Calculated properties

crystal  symmetry  functional  r²SCAN-calculated S_vib at 298 K [J/(mol K)]  maximum Γ-point phonon frequency ω_max (r²SCAN, no non-analytic term correction) [cm-1]  r2SCAN most negative phonon frequency (0 if no imaginary modes) [cm-1]  min ω_opt(Γ) (r2SCAN, < 0 if imaginary) [cm-1]  mean phonon wavenumber at the r²SCAN level [cm-1]  DFT-r2SCAN zero point energy [meV/atom]  measured
FeCo4Ga  C2/m  r²SCAN, harmonic  162.0  297  0  143  208  38.7  -
LaIrGe  I41md  r²SCAN, harmonic  126.9  245  0  32  121  22.6  -
HfTaWB2  Amm2  r²SCAN, harmonic  112.0  643  0  128  321  59.8  -
Ta4Nb2C5  C2/m  r²SCAN, harmonic  220  692  0  129  372  69.2  -
GdFeB4  Pbam  r²SCAN, harmonic  84.6  917  0  112  468  87.0  -
YAlN2  Pna21  r²SCAN, harmonic  66.0  749  0  110  409  76.0  -
Sc5HfC4  C2/m  r²SCAN, harmonic  195  611  0  144  325  60.5  -
HfPtAu  P4/nmm  r²SCAN, harmonic  130.8  156  0  70  106  19.7  -
La2Au3In5  Cmc21  r²SCAN, harmonic  474  156  0  32  94  17.5  -
Ti5Sn3O  P63/mcm  r²SCAN, harmonic  261.0  433  0  93  201  37.4  -
HfB2O5  P21/c  r²SCAN, harmonic  86.4  1153  0  114  601  111.7  -
cubic Y2O3  Ia-3  r²SCAN, harmonic  98.5  592  0  111  321  59.6  standard entropy 99.08 J/(mol K) (298 K), highest zone-centre phonon 592 cm⁻¹ (powder, Raman)